Computed values

- FeMoO4F (P4/nmm): r2SCAN+U magnetic moment 0.00 μB per atom
- Nb6AlSn (Amm2): r²SCAN mean Bader basin volume (Nb) 17.8 Å³, mean Bader basin volume (Al) 16.1 Å³, mean Bader basin volume (Sn) 22.4 Å³
- Sr3Ga2N4 (Pnna): r²SCAN elastic constant (C44) 31.0 GPa, elastic constant (C55) 45.4 GPa, elastic constant (C66) 39.3 GPa
- Ta3CrRu4 (Im-3m): PBEsol elastic constant C44 127.3 GPa, largest spin moment on one atom 2.965 μB, Poisson's ratio (Hill average) 0.367, longitudinal speed of sound in a polycrystal 5.141 km/s, transverse speed of sound in a polycrystal 2.359 km/s, elastic Debye temperature 321.4 K
- TiNbGe (I4/mmm): HSE06 (remark: doubtful: it includes the strain energy of another functional's geometry) formation energy -0.61 eV per atom
- Ni2ZrTi (C2/m), at 2.5 GPa: r²SCAN density of states within about 0.2 eV of the Fermi level 0.539 states/eV per atom
- Cr6C2N (P-31m), (0001) surface, ending in half a plane of N over 2 Cr: r²SCAN work function 4.96 eV
- Sc2Ru4Ga3 (C2/m): r²SCAN interband ε2 (3 eV) 15, interband ε2 (5 eV) 12
- ScAl2 (Cmmm): r²SCAN plasma frequency 4.17 eV, rms Fermi velocity 5.08 ×10⁵ m/s, resistivity times mean free path 15.7 ×10⁻¹⁶ Ω m², lowest plasma frequency 3.35 eV, highest plasma frequency 4.93 eV, resistivity times mean free path along best axis 11.8 ×10⁻¹⁶ Ω m²
- single-layer h-BN supported on CoSi2(111): r2SCAN+rVV10 unrelaxed work of separation 0.310 J/m², spacing 3.404 Å, work function of the contact 5.279 eV, change of vacuum level on adding the sheet -0.493 eV
- Rb2AgVS4 (Fddd): r2SCAN+SOC valence spin splitting 0.00 meV, valence spin splitting coefficient α 0.00 eV Å, conduction spin splitting 0.00 meV, conduction spin splitting coefficient α 0.00 eV Å
- BaBeGeO4 (Cm): PBEsol lowest optical phonon at the zone centre (negative if imaginary) -49.60 cm⁻¹, mean electronic relative permittivity 3.240, long-wavelength refractive index (mean over directions) 1.800
- SrZnO2 (Pnma), at 12 GPa: rigid-ion Morse (force field) lowest optical phonon at the zone centre (negative if imaginary) 82.95 cm⁻¹
- RhPd4Ag (Fddd): HSE06 calculated band gap 0.00 eV
- single-layer GeSe supported on Nb2CS2: r2SCAN+rVV10 with HSE06 band edges (remark: this method failed a lab check: a barrier's change between two contacts, against spectra) electron barrier 1.801 eV, hole barrier 0.069 eV
- Y4RhSb (P2_1/m): r²SCAN states at Fermi level with spin-orbit coupling 0.80 per eV per atom
- In2GaAl3P6 (P3m1): PBEsol (remark: doubtful) mean electronic relative permittivity 9.438, mean lattice thermal conductivity at 300 K 27.76 W/(m K), lattice thermal conductivity across the c axis at 300 K 34.92 W/(m K), lattice thermal conductivity along the c axis at 300 K 13.43 W/(m K), mean lattice thermal conductivity at 300 K with a single isotope of each element 28.03 W/(m K), long-wavelength refractive index (mean over directions) 3.072
- YScO2Se (P2_1/m): r²SCAN formation energy -3.33 eV per atom
- Hf2Al3Ge3 (P-4m2): r²SCAN colour CIELAB (L*) 80, colour CIELAB (a*) 0.00, colour CIELAB (b*) -1, colour CIELAB (C*) 1
- Gd2Si2O7 (C2/m): PBEsol+SOC largest spin moment on one atom 6.742 μB, largest orbital moment on one atom, in size 0.015 μB
- MnNiAl2 (Pmma): r²SCAN density 5.45 g/cm³, energy above competing phases 37 meV/atom, cohesive energy 4.23 eV/atom, states at Fermi level 0.39 per eV per atom
- amorphous Zr0.5Ti0.33Bi0.17Ox: r2SCAN+rVV10 (remark: a learned potential made the glass) harmonic heat capacity (100 K) 0.173 J/(g K), harmonic heat capacity (150 K) 0.267 J/(g K), harmonic heat capacity (200 K) 0.339 J/(g K), harmonic heat capacity (250 K) 0.392 J/(g K), harmonic heat capacity (300 K) 0.431 J/(g K), harmonic heat capacity (400 K) 0.479 J/(g K)
- LaNiSi (I41md), on the lattice of SmNiSi: HSE06 calculated band gap 0.00 eV; vs observed: unstrained LaNiSi (I41md): band gap 0 eV (a metal, no gap)
- CoTe5 (P2/m), at 1 GPa: HSE06 (remark: doubtful) lowest optical phonon at the zone centre (negative if imaginary) -52.82 cm⁻¹